SrSiN2 in P21/c; DFT-r2SCAN; volume: 14 Å³/atom; vs lab value: volume = 13.71 Å³/atom (150 K, diffraction)
hcp Ir; CHGNet 0.3.0 (machine-learned potential); volume: 15 Å³/atom; vs lab value: Ir (Fm-3m): volume = 14.15 Å³/atom (diffraction)
orthorhombic ScCl₂F in #71; DFT-r2SCAN; volume: 23 Å³/atom
tetragonal Ca₂AcP₂ in #139; DFT-r2SCAN; volume: 28 Å³/atom
trigonal Ti₃SBr₇ in #156; r2SCAN+rVV10; volume: 25 Å³/atom
cubic TiWMoNi in #216; DFT-PBE; volume: 15 Å³/atom
tetragonal Al₃NAs₂ in #119; PET-OMAD-S (machine-learned potential); volume: 18 Å³/atom
KLi2PS4 in I-42m; DFT-HSE06; volume: 22 Å³/atom
BPSe4 in I-4; MACE-MPA-0 (machine-learned potential); volume: 25 Å³/atom
orthorhombic Fe₅CoSn₂ in #38; DFT-PBE; volume: 14 Å³/atom
cubic ScAuGe in #216; DFT-r2SCAN; volume: 20 Å³/atom; vs lab value: ScAuGe (P63mc): volume = 18.34 Å³/atom (diffraction)
Cu3Au-type TiPt₃; DFT-PBE; volume: 15 Å³/atom; vs lab value: volume = 14.80 Å³/atom (diffraction)
La5Ga3 in I4/mcm; DFT-r2SCAN; volume: 30 Å³/atom; vs lab value: La5Ga3 (P4/ncc): volume = 30.02 Å³/atom (diffraction)
palladinite (PdO); DFT-r2SCAN; volume: 13 Å³/atom; vs lab value: volume = 12.23 Å³/atom (diffraction)
calcite-type AlBO₃; PET-OMat-S (machine-learned potential); volume: 8 Å³/atom; vs lab value: volume = 7.91 Å³/atom (diffraction)
GaAlN2 in R3m, R3m order with 12% unlike pairs; DFT-PBEsol; volume: 11 Å³/atom